First-principles data

Ga3N2As (space group R32) by r²SCAN+rVV10 -> computed Eg^dir 2.038 eV
B3N2P (space group Fmm2) by r2SCAN -> computed Eg^dir 0.746 eV
Mg2C3 (space group C2/m) by MN15-L -> computed Eg^dir 2.735 eV
ZnCs2Cl2Br2 (space group I4/mmm), lattice fixed to that of Cs2CdCl2Br2 by HSE06 -> computed Eg^dir 4.343 eV
Bi4Au3La3 (space group I-43d), under 1 GPa by r2SCAN -> computed Eg^dir 0.610 eV
K2Na2SSe (space group P4mm) by AK13 -> computed Eg^dir 6.012 eV
cubic TiBaO3 by DD-RSH-CAM -> computed Eg^dir 4.245 eV [observed: band gap = 3.41 eV (thermal gap from high-temperature equilibrium conductivity (above 600 C), conductivity minimum vs PO2)]
AlBAs2 (space group R3m), (11-20) surface, 3.7 Å film by HISS -> computed Eg^dir 2.048 eV
Li3K2Br5 (space group C2/m) by PBEsol -> computed Eg^dir 4.416 eV
AgPbSeF (space group P4/nmm), -1% biaxial strain in the (001) plane by HSE06 -> computed Eg^dir 2.394 eV, total energy per atom referenced to zero strain 1.300 meV per atom, average in-plane stress (σxx + σyy)/2 (tensile > 0) -0.917 GPa
Mg5ZnO6 (space group P2/m) by PBEsol -> computed Eg^dir 3.704 eV
Ca3MgMo4O16 (space group C2), +3% shear strain between [001] and [010] by HSE06 -> computed Eg^dir 4.310 eV
Pb2SeTe (space group P2/m) by LDA -> computed Eg^dir 0.320 eV [observed: PbSe0.5Te0.5 (alloy, Fm-3m): band gap = 0.3 eV (300 K, optical gap)]
Cd2NaRbP2 (space group P4mm), lattice fixed to that of RbNaMg2P2 by MS1 -> computed Eg^dir 0.748 eV
ZnSiO3 ilmenite by HSE12 -> computed Eg^dir 6.710 eV
ZnCd3S2Te2 (space group Pm) by HSE06 -> computed Eg^dir 1.117 eV
AlGaIn2As4 (space group P3m1) by M06-SX -> computed Eg^dir 0.824 eV
Ga3InTe2Se2 (space group R3m), +1% (0001) biaxial strain, out-of-plane dimension fixed by PBEsol+D3(BJ) (remark: doubtful: the gap is so narrow that the bands may be crossed or inverted) -> computed Eg^dir 0.053 eV
Ge3Si4 (space group R3m) by HSE12s -> computed Eg^dir 1.524 eV
Be3ZnSe4 (space group P-43m), +1.5% biaxial strain in the (110) plane by PBEsol -> computed Eg^dir 2.466 eV
InAl3Se4 (space group P63mc), at 1.5 GPa by r²SCAN+D3(BJ) -> computed Eg^dir 2.126 eV
Al2SSe2 (space group Cm), lattice fixed to that of Ga2SSe2 by HSEsol -> computed Eg^dir 2.181 eV
LaFCl2 (space group R3m), under 8 GPa by HSE06+D3 (remark: doubtful: two programs disagree under rev-vdW-DF2) -> computed Eg^dir 6.325 eV
Ruddlesden-Popper TiSr2O4 (space group I4/mmm), (110) biaxial strain, ε = +0.5% by LAK -> computed Eg^dir 2.796 eV